DFT results

formula	symmetry	case	functional	remark	result	experiment
Ni2GeTe	P3m1, no. 156	-	r2SCAN	-	formation energy 0.00 eV per atom	-
niobium molybdenum hafnium carbide (NbMoHfC)	P-6m2, no. 187	-	SevenNet-0 (machine-learned potential)	-	volume 15.7 Å³ per atom	-
lithium indium fluoride (LiInF4)	P3, no. 143	-	r2SCAN	-	density 4.46 g/cm³; energy above competing phases 44 meV/atom; cohesive energy 4.15 eV/atom	-
Zr2BS	P63/mmc, no. 194	-	PBEsol, quasi-harmonic to first order	-	mean linear thermal expansion at 300 K by PBEsol 6.8 10⁻⁶/K; mean linear thermal expansion from 300 to 1000 K by PBEsol 7.6 10⁻⁶/K; mean Grüneisen parameter at 300 K by PBEsol 1.41	linear thermal expansion coefficient 7.64 10⁻⁶/K (polycrystal, 99.03% dense, 295 to 1473 K)
beryllium tin sulfide (BeSnS2)	P3m1, no. 156	-	PBEsol	-	lowest optical phonon at the zone centre (negative if imaginary) 58.99 cm⁻¹	-
lithium barium bismuth bromide (LiBaBi2Br)	P4/nmm, no. 129	-	r²SCAN+rVV10	-	width of the hyperbolic range of photon energy 1.76 eV; chroma C* 8; lightness L* 82; redness a* -1; yellowness b* 8; least plasma energy over polarisations 0.65 eV	-
magnesium mercury selenide (MgHgSe2)	P-4m2, no. 115	on the lattice of MgCdSe2	GLLB-SC	-	calculated band gap 1.62 eV	-
LaIr intermetallic	Fm-3m, no. 225	(3 3 1) surface	PBE	perhaps lowered by a distortion	surface energy 0.58 J/m²	-
scandium gallium nitride (ScGaN2)	P3m1, no. 156	-	PBEsol	-	hole mass (harmonic mean over directions) 0.697 m_e	-
nickel chromium fluoride (NiCrF6)	R-3, no. 148	-	r²SCAN+U+rVV10	-	density 4.15 g/cm³; energy above competing phases -40 meV/atom	-
B3 AlP	-	-	HSE06	-	calculated band gap 2.36 eV	band gap 2.5 eV (0 K)
barium nickel germanide (BaNi2Ge2)	Cmcm, no. 63	-	r²SCAN+rVV10	-	formation energy -0.53 eV per atom	-